At the r²SCAN level, SrAl2S4 (space group Fddd) shows an energy above hull of 0.0 meV/atom, a cohesive energy of 4.67 eV/atom and a density of 2.72 g/cm³. At the r²SCAN level, InNaSi2O6 pyroxene shows an elastic constant (C11) of 176 GPa, an elastic constant (C12) of 83.8 GPa, an elastic constant (C13) of 57.1 GPa, an elastic constant (C22) of 158 GPa, an elastic constant (C23) of 68.2 GPa and an elastic constant (C33) of 263 GPa. At the DD-r2SCANH level, monoclinic C5H4N2O2 (space group No. 11) shows a calculated smallest direct gap of 6.332 eV. At the r²SCAN level, Co5Ge (space group Amm2) shows a net magnetic moment of 1.43 μB/atom. At the HSE06, with r2SCAN's spin-orbit correction level, MgInAlGeAs4 (space group I-4) (wavelength: 630, thickness: 500, diameter: 5, bias: 0, gap: HSE06, bands: semilocal) shows a calculated band gap in the photodiode of 1.08 eV. At the r²SCAN level, orthorhombic IrPtCuS4 (space group No. 74) shows an energy above hull of 0.0 meV/atom, a cohesive energy of 4.58 eV/atom, a density of 7.89 g/cm³ and a formation energy with spin-orbit coupling of -0.511 eV/atom. At the r2SCAN+rVV10 level, cubic V2MgS4 (space group No. 227) (remark: the magnetic order is undecided) shows a largest atomic moment of 1.82 μB, a magnetisation of 0.35 T, a size of the spin polarisation at Fermi level of 100 % and a lead of parallel spins over the best other order of 2 meV per magnetic atom. According to r2SCAN+U+rVV10, tetragonal MnRbI2Cl (space group No. 123) has an energy above hull of 39 meV/atom, a density of 4.20 g/cm³ and a formation energy with spin-orbit coupling of -1.392 eV/atom. According to r²SCAN, 211 MAX phase AlZr2C has a field gradient Vzz (Zr) of 4.01 ×10²¹ V/m², a field gradient's asymmetry (Zr) of 0.00, a quadrupole coupling size (Zr) of 17.0 MHz, a highest NQR line (Zr) of 5.11 MHz, a field gradient Vzz (Al) of -5.38 ×10²¹ V/m² and a field gradient's asymmetry (Al) of 0.00. At the r²SCAN level, monoclinic AgAsO2 (space group No. 5) shows a shear modulus of 17 GPa and a Young's modulus of 45 GPa. At the r²SCAN level, hexagonal Au6La2Sr (space group No. 191) shows a width of hyperbolic range of 0.00 eV and a mean interband ε2 from 800 to 2500 nm of 27. According to a Pourbaix diagram (r2SCAN, with tabulated energies of ions and oxides), orthorhombic Mo3Ti5 (space group No. 25) (pH: 7) has a driving force to decompose in water at pH 7 and 1.23 V of 8.51 eV per atom, a share of its atoms other than O and H that dissolve or leave as gas at pH 7 and 1.23 V of 38 % and a volume of the solids with oxygen that it turns into at pH 7 and 1.23 V, over its own of 1.2. According to r2SCAN+DMFT at 600 K with a fixed double counting, orthorhombic NbLi5P3 (space group No. 44) (double counting: fixed, bands: r2scan, kelvin: 600) has a magnetic ions' share of the states at the poorer edge of the gap by DMFT, taken as 0 if there is no gap or a wide band sets it of 0.00 %. At the r2SCAN+rVV10 level, BL MnI2 shows a work of separation of 0.201 J/m², a shear stiffness of 8.84 GPa/nm and a gap between the layers' outermost nuclei of 3.53 Å. According to r²SCAN, cubic NbHfSrBaO6 (space group No. 216) has a volume of 13.9 Å³/atom. At the r2SCAN+rVV10 level, tetragonal Eu4As2O (space group No. 139) shows a highest mode slope of 12.7 cm-1/GPa, a highest mode Gruneisen parameter of 2.04, a least Gruneisen parameter of modes from 50 cm-1 of -0.3 and a bulk modulus of 59 GPa.